r2SCAN+rVV10 predicts that Ba3P14 in R32 has a V/N of 26.2 Å^3/atom. Measurements on Ba3P14 (P21/c) find a volume of 24.94 Å³/atom (diffraction).
hybrid DFT (HSE06) predicts that trigonal Cs2Na4WO6 in P-3m1 has a computed Eg of 4.13 eV.
rigid-ion Morse (force field) gives rutile stannic oxide in P42/mnm a lowest optical-branch frequency at the BZ center (negative for an imaginary mode) of 171.4 1/cm.
hybrid DFT (HSE06) gives K2TiSi3O9 in P63/m an ion-clamped dielectric constant of 2.84, a lowest optical phonon frequency ω_opt(Γ) of 82 1/cm and a highest zone-centre phonon wavenumber with the longitudinal-optical (LO) correction of 1178 1/cm.